Calculated properties

Within r2SCAN+U, NaMnCl₃ (P6₃22) is found to have a volume of 21.9 Å³ per atom. When NaMnCl3 (R-3) is measured, the volume is 23.36 Å³/atom (diffraction).
Within DFT (r2SCAN), Fe₃ZnAlB₃ (Cmcm) is found to have a volume of 9.4 Å³ per atom.
Ac₃Te₂I₅ (P2₁/m) was studied in r2SCAN+D4, where its volume equals 42.8 Å³ per atom.
Within r2SCAN+rVV10, K4ZnP2 (R-3m) is found to have a volume of 33.5 Å³ per atom. Measurements on it find a volume of 34.53 Å³/atom (diffraction).
Within DFT (r2SCAN), SrPdCd₂ (Cmcm) is found to have a volume of 24.1 Å³ per atom.
Within DFT (r2SCAN), CaAg (Cmcm) is found to have a volume of 26.8 Å³ per atom. As measured, it has a volume of 27.22 Å³/atom (diffraction).
Within LAK, WC-type NbN (biaxially strained by -1.5% in the (0001) plane) is found to have a volume of 10.9 Å³ per atom. When unstrained NbN (P-6m2) is measured, the volume is 10.44 Å³/atom (diffraction).
Within PET-OMAD-S (machine-learned potential), L12 ScAl₃ (biaxially strained by -1.5% in the (110) plane) is found to have a volume of 16.5 Å³ per atom.
Within DFT (PBE), SrMg₂As₂ (P3̄m1) is found to have a volume of 25.8 Å³ per atom.
TlCuMn₂Te₃ (Cmme) was studied in r2SCAN+rVV10, where its volume equals 27.4 Å³ per atom.
c-BAs was studied in PET-OMAD-S (machine-learned potential), where its volume equals 13.6 Å³ per atom. Experiment gives it a volume of 13.63 Å³/atom (diffraction).
antifluorite Na₂Se (Fm3̄m) (biaxially strained by +3% in the (001) plane) was studied in DFT (PBEsol), where its volume equals 27.1 Å³ per atom. As measured, unstrained Na2Se (Fm-3m) has a volume of 26.31 Å³/atom (diffraction).
Rh₂TaSbO₈ (Imm2) was studied in DFT (r2SCAN), where its volume equals 11.2 Å³ per atom.
Within DFT (PBE), Li3ScCu3Al2 (P3m1) is found to have a volume of 14.9 Å³ per atom.
Ba₂Cd₂As₃ (C2/m) was studied in HSEsol, where its volume equals 28.1 Å³ per atom. In experiments on it, the volume is 28.50 Å³/atom (170 K, diffraction).
L21 YAu₂In was studied in DFT-LDA, where its volume equals 19.7 Å³ per atom. As measured, it has a volume of 20.58 Å³/atom (diffraction).
Cs₃Ni(CN)₃ (P6̄2m) was studied in DFT (r2SCAN), where its volume equals 26.1 Å³ per atom.
α-GeTe (R3m) (+3% biaxial strain in the (11-20) plane) was studied in DFT-LDA, where its volume equals 27.6 Å³ per atom. In experiments on unstrained GeTe (Fm-3m), the volume is 27.16 Å³/atom (diffraction).
NaCl-type SnAs was studied in PW91, where its volume equals 25.1 Å³ per atom.
L12 Ni₃Ge was studied in DFT (PBE), where its volume equals 11.5 Å³ per atom.
Within MACE-MPA-0 (machine-learned potential), lonsdaleite Si is found to have a volume of 20.6 Å³ per atom. Experimentally, Si (Fd-3m) has a volume of 20.02 Å³/atom (298 K, diffraction).
Within DFT (r2SCAN), NiCuH₂ (R3̄m) is found to have a volume of 6.7 Å³ per atom.
TlTaS₃ (P6₃mc) was studied in hybrid DFT (HSE06), where its volume equals 25.9 Å³ per atom. Measurements on TlTaS3 (Pnma) find a volume of 22.97 Å³/atom (diffraction).
CuGaGe2P4 (I-4) was studied in r2SCAN+rVV10, where its volume equals 19.2 Å³ per atom.
MgSi₂O₅ (Ccc2) was studied in DFT (r2SCAN), where its volume equals 14.4 Å³ per atom.
Within PET-OMat-S (machine-learned potential), TaTi₂C₃ (P3̄m1) is found to have a volume of 10.6 Å³ per atom.
Within DFT (PBEsol), SrMg₂Bi₂ (P3̄m1) is found to have a volume of 31.4 Å³ per atom.
Within DFT (r2SCAN), Y₂ZnN₂S (R3m) is found to have a volume of 16.1 Å³ per atom.
PdCl2 (P42/mnm) was studied in r2SCAN+rVV10, where its volume equals 24.6 Å³ per atom. In experiments on PdCl2 (Pnnm), the volume is 23.33 Å³/atom (diffraction).
Within PET-OMAD-S (machine-learned potential), NbV4Si3 (I4/mcm) (+3.6% biaxial strain in the (001) plane) is found to have a volume of 14.1 Å³ per atom.
Within PBEsol+D3(BJ), cubic Mg₂Si (biaxially strained by -0.75% in the (001) plane) is found to have a volume of 20.5 Å³ per atom. As measured, unstrained Mg2Si (Fm-3m) has a volume of 21.22 Å³/atom (diffraction).
Within DFT (r2SCAN), Na₆MgF₈ (Fm3̄m) is found to have a volume of 12.8 Å³ per atom.